formula  space group  system  functional  result  observed
Fe4HfRh  F-43m  -  r2SCAN meta-GGA  spectral reflectance R(λ) at 450 nm 53 %; spectral reflectance R(λ) at 550 nm 61 %; spectral reflectance R(λ) at 633 nm 65 %; spectral reflectance R(λ) at 650 nm 65 %  -
Yb4MgPd  F-43m  -  r2SCAN meta-GGA  distance between the nearest ytterbium and palladium atoms 2.88 Å; shortest Mg–Mg distance 3.13 Å; distance between the nearest ytterbium and magnesium atoms 3.40 Å  -
PbO  Imm2  +1.6% biaxial strain in the (001) plane, other dimensions held  r2SCAN meta-GGA  mean NN distance 2.278 Å; shortest Pb–neighbor distance in the first coordination shell 2.262 Å  -
GeSr2  Fm-3m  T = 600 K  r2SCAN meta-GGA  third- to second-order force ratio F3/F2 in percent at classical thermal displacements 28; percentage share of four-phonon interactions in the scattering of heat-conducting phonons 13; percentage of κ_lat carried by phonon coherences 8  -
ordered Ga0.25In0.75P0.5Sb0.5  Amm2  -  DFT (PBEsol)  bulk modulus B0 55 GPa  -
Au2Ga2ScZr  P-6m2  -  r2SCAN meta-GGA  per-atom electron population of the occupied Sc(3d) states 1.8; occupied Sc 3d band centre relative to EF -2.05 eV; per-atom electron population of the occupied Zr(4d) states 3.0; occupied Zr 4d band centre relative to EF -2.26 eV; per-atom electron population of the occupied Au(5d) states 9.5; occupied Au 5d band centre relative to EF -5.34 eV  -
Ge2PbSn  Pmc21  (001) in-plane biaxial strain of -1.6%  r2SCAN+rVV10  N(E) within ~0.2 eV of EF 0.076 states/eV per atom; strain energy per atom 5.788 meV atom⁻¹; ⟨σ∥⟩ (tension positive) -1.969 GPa  -
(110)-oriented Co2Fe3 surface  P4/mmm  7.9 Å thin film  MEAM (force field)  surface energy σ 2.40 J m⁻²  -
GeSn2  P42/ncm  temperature: 300  Boltzmann equation in PET-MAD, on a structure that the potential relaxed and DFT didn't  directionally averaged lattice contribution to the thermal conductivity at room temperature (MLFF + BTE) 11.75 W/(m K); BTE-calculated κ_latt in the direction of easiest heat flow at room temperature (ML interatomic potential) 12.53 W/(m K); lowest principal lattice thermal conductivity (LTC) at room temperature from a phonon BTE calculation with a machine learning potential (MLP) 10.18 W/(m K); lattice thermal conductivity anisotropy ratio κ_max/κ_min at room temperature (BTE, machine-learned potential) 1.23; average isotopically pure lattice thermal conductivity at room temperature (BTE, machine-learning potential) 12.15 W/(m K); phonon ⟨Γ/ω⟩ at room temperature (MLIP, BTE) 0.83 %  -
SrFe2OS2  Pmmn  -  r2SCAN meta-GGA  elastic stiffness constant C44 28.5 GPa; elastic stiffness constant C55 35.7 GPa; elastic stiffness constant C66 31.6 GPa  -
BiBrCl4  C2/c  -  r2SCAN+rVV10  hole effective mass at 2° from the c axis 3.4 m₀; effective mass of holes in the b direction 11 m₀; hole effective mass at 2° from the normal to the bc plane 12 m₀  -
LaCuOSe (102)/BaO (100) interface  -  -  r2SCAN+rVV10  work of separation 0.92 J m⁻²; minimum distance across the interface d_min 2.02 Å; interface dipole (ID) 1.93 eV  -
BiCa2IrO6  R-3  -  r2SCAN meta-GGA  bulk/shear modulus ratio 2.50; longitudinal sound velocity 5.26 km s⁻¹; transverse sound velocity 2.69 km s⁻¹; average acoustic velocity 3.01 km s⁻¹; Debye temperature 377 K; lower limit of lattice thermal conductivity 1.0 W/(m K)  -
AcCs3O3  Imma  -  r2SCAN+rVV10 shifted to the HSE06 gap  calculated energy difference ΔE (absorption onset minus band gap) 1.19 eV; photon energy at which the direct absorption coefficient reaches 10 μm⁻¹ 4.33 eV; direct absorption coefficient at 589 nm 0.00 per μm; ideal solar cell efficiency for a 0.5 μm thick absorber with direct absorption only 1.7 %  -
CsMnO8Sn3  P1  -  r2SCAN+U  per-atom electron population of the occupied Cs(5p) states 5.9; normalized first moment of the occupied Cs 5p projected density of states about the VBM -7.34 eV; per-atom electron population of the occupied Mn(3d) states 4.9; normalized first moment of the occupied Mn 3d projected density of states about the VBM -3.40 eV; per-atom electron population of the occupied Sn(5s) states 0.7; normalized first moment of the occupied Sn 5s projected density of states about the VBM -7.50 eV  -
Sc5Ir2Au2  Cmce  -  r2SCAN meta-GGA  interband part of Im ε(ω) at a photon energy of 3 eV 13; interband part of Im ε(ω) at a photon energy of 5 eV 8.2  -
Ag6AsS6Sb  R3  electron transport  r2SCAN + spin-orbit coupling  maximum power factor per unit relaxation time (PF/τ) for Seebeck magnitudes ≥ 100 μV/K at room temperature 9.1 ×10¹⁰ W/(m K² s)  -
TiCr5Tl2  P-4m2  -  r2SCAN meta-GGA  volume 14.7 Å^3/atom  -
C3Si2Ti  P3m1  -3% [0001] uniaxial strain  r2SCAN meta-GGA  mean transverse strain ε_trans 0.567 %  -
SrMg2IrGa  P4/mmm  -  r2SCAN meta-GGA  average volume of strontium atoms by Bader partitioning 23.0 Å^3; average volume of magnesium atoms by Bader partitioning 10.0 Å^3; average volume of iridium atoms by Bader partitioning 52.5 Å^3; average volume of gallium atoms by Bader partitioning 25.8 Å^3  -
Cl2Hg3Te2  I213  -  r2SCAN meta-GGA  r2SCAN band gap without spin-orbit coupling 2.12 eV  band gap = 2.63 eV (295 K, absorption edge)
Rh3V  Pm-3m  -  r2SCAN meta-GGA  free-carrier plasma frequency 5.68 eV; √⟨v_F²⟩ 5.68 ×10⁵ m/s; ρ0 × λ 9.24 ×10⁻¹⁶ Ω m²  -
Cu2FeIn2PdZr2  P-4m2  -  r2SCAN meta-GGA  partial DOS of Zr 4d states at EF per eV and Zr atom 0.94; partial DOS of Fe 3d states at EF per eV and Fe atom 0.58; partial DOS of Pd 4d states at EF per eV and Pd atom 0.14; partial DOS of Cu 3d states at EF per eV and Cu atom 0.18; partial DOS of In 5s states at EF per eV and In atom 0.010; partial DOS of In 5p states at EF per eV and In atom 0.29  -
LaRb2S4Th  P2/m  -  r2SCAN+rVV10  avg. Bader charge (Rb) 0.78 e; avg. Bader charge (La) 1.81 e; avg. Bader charge (Th) 2.22 e; avg. Bader charge (S) -1.39 e  -